We ran r²SCAN+rVV10 on Ba₆TeS₅ (C2/m) (for T = 600 K) and found that its lattice thermal conductivity is 1.6 W/(m K), its κ_lat without phonon-isotope scattering is 1.6 W/(m K), its phonon thermal conductivity for a grain size of 100 nm is 1.1 W/(m K), its lattice thermal diffusivity is 1.3 mm²/s, its heat capacity at constant volume (C_v) is 1.20 MJ/(m³ K) and its heat-capacity-weighted relative anharmonic linewidth (% of phonon frequency) is 6.7.
When Sr₂CaAu₄Al₃ (P4̄m2) is calculated with r2SCAN, the density of states at the Fermi energy is 0.51 per eV per atom.
When Si₃Ge₅ (R3m) is calculated with HSE06, the lattice parameter a is 3.947 Å, the c lattice constant is 38.64 Å, the mass density is 4.275 g/cm^3, the mean distance to the closest neighbouring atom is 2.401 Å, the minimum first-shell coordination distance d_min of Ge is 2.404 Å and the maximum distance from Ge to its first-shell neighbors is 2.459 Å.
When Li₂NdReN₄ (Pmn2₁) is calculated with r2SCAN, the m_e* is 1.40 m_0.
We ran SevenNet-l3i5 (machine-learned potential) on Zr₃NiGa₂Al₃ (P6̄2m) and found that its B_0 is 119 GPa.
When CaRu₂Ge₂ (I4/mmm) is calculated with r2SCAN, the maximum phonon frequency is 285 cm^-1, the mean vibrational frequency is 184 cm^-1, the first-moment Debye temperature is 353 K, the widest gap in the phonon density of states is 0 cm^-1, the zero-point vibrational energy (ZPVE) is 34.2 meV atom⁻¹ and the specific heat at constant volume at 298 K is 0.299 kJ/(kg K).
When electron transport in BaTaSbO₆ (P3̄1c) is calculated with r²SCAN+SOC, the S (900 K, doping 1e+18 cm⁻³) is -663 uV/K, the S (900 K, doping 1e+19 cm⁻³) is -464 uV/K, the S (900 K, doping 1e+20 cm⁻³) is -266 uV/K and the S (900 K, doping 1e+21 cm⁻³) is -80 uV/K.
As measured, AlN (P63mc) has a volume of 10.43 Å³/atom (diffraction). When aluminium nitride (P4₂/mnm) is calculated with HSE06, the average volume per atom is 10.8 Å³ per atom.